Simulation summary

At the r²SCAN level, the (101) facet of orthorhombic B5CN4 (space group #51) shows a surface energy γ of 3.11 J m⁻². At the r2SCAN with HSE06 band edges level, an oxygen substitutional on phosphorus (O_P) in orthorhombic AlSiP3 (space group #62) (4c lattice site at (0.11, 0.25, 0.09) in reduced coordinates) shows a charge-state transition level (+1/0) referenced to the VBM of 0.86 eV and a charge-state transition level (+1/0) under the CBM of 0.01 eV. At the r2SCAN, of the electrons alone, at long wavelengths level, monoclinic Ba3Ge2Sb4 (space group #14) shows a birefringence δ of 0.337 and an optical index n of 3.472. According to r²SCAN, tetragonal BiIn2Pd9 (space group #123) has a per-atom electron population of the occupied Bi(6s) states of 1.7, a Bi 6s-band center vs. E_F (occupied states) of -11.12 eV, a per-atom electron population of the occupied Bi(6p) states of 2.9 and a Bi 6p-band center vs. E_F (occupied states) of -4.55 eV. At the r²SCAN level, double perovskite InNaCs2F6 (absolute temperature 300 K) shows a lattice contribution to the thermal conductivity of 1.4 W m⁻¹ K⁻¹, a lattice thermal conductivity without isotope scattering of 1.4 W m⁻¹ K⁻¹, a κ_L at 100 nm grain size of 1.1 W m⁻¹ K⁻¹, a lattice component of thermal diffusivity of 0.66 mm²/s, a C_V/V of 2.15 MJ/(m³ K) and a heat-capacity-weighted anharmonic phonon linewidth as a percentage of frequency of 5.3. According to Boltzmann equation in PET-MAD, on a structure that the potential relaxed and DFT didn't, TaVO5 (space group Pmn21) (temperature: 300) has an average lattice thermal conductivity at 300 K from the Boltzmann transport equation with a machine-learned potential of 4.35 W m⁻¹ K⁻¹, a κ_ph at 300 K along the most thermally conductive direction, from the BTE using a machine learning potential (MLP) of 5.73 W m⁻¹ K⁻¹, a min. principal κ_L (300 K, BTE, MLIP) of 2.15 W m⁻¹ K⁻¹, a MLIP-based Boltzmann-transport lattice thermal conductivity anisotropy (highest/lowest direction) at 300 K of 2.66, an isotopically pure mean κ_L at 300 K (MLIP, BTE) of 4.36 W m⁻¹ K⁻¹ and a phonon ⟨Γ/ω⟩ at 300 K (MLIP, BTE) of 4.39 %. At the LDA level, a mercury substitutional on gallium (Hg_Ga) in tetragonal GaPt2Ti3 (space group #123) (1 out of 4) shows a density of states within about 0.4 eV of the Fermi energy of 0.998 states/eV per atom. At the r2SCAN+rVV10 level, orthorhombic ordered Rb0.8K0.2H (space group #71) shows a conduction-band effective mass of 0.53 mₑ. At the PBEsol level, BaLaCuS3 (space group Cmcm) (remark: without LO-TO splitting) shows a top zone-centre optical mode of 307 1/cm. At the HSE06 with spin–orbit coupling level, hole transport in rhombohedral AuYO2 (space group #166) shows a maximum power factor per unit relaxation time (PF/τ) at 300 K of 63 ×10¹⁰ W/(m K² s), a maximum power factor per unit relaxation time (PF/τ) at 600 K of 100 ×10¹⁰ W/(m K² s) and a maximum power factor per unit relaxation time (PF/τ) at 900 K of 120 ×10¹⁰ W/(m K² s). At the band alignment in G0W0 (on r2SCAN's bands) level, the (0001) facet of rhombohedral Ti3La4O12 (space group #148) shows an ionisation energy of the most stable surface (G₀W₀) of 6.35 eV. According to PET-MAD-S 1.6 (machine-learned potential), tetragonal AuPtTi (space group #107) has a softest optical mode frequency at q = 0 (negative if unstable) of 102.7 1/cm. At the PET-OMat-S+D3(BJ) (machine-learned potential) level, Cd3HgSTe3 (space group P3m1) shows a softest optical mode frequency at q = 0 (negative if unstable) of 17.52 1/cm. When CsMnP4O12 (P21) is measured, the volume is 14.21 Å³/atom (diffraction). At the r2SCAN+U level, CsMnP4O12 (space group P21) shows a mean atomic volume of 14.4 Å³/atom. At the r2SCAN+U level, trigonal Ti2CoSr3O9 (space group #164) shows a valence-band separation E_v1 − E_v2 within the VBM spin channel of 0.00 eV. At the HSE06 level, BaIrRhP2 (space group I-4m2) shows a calculated VBM–CBM gap of 0.00 eV.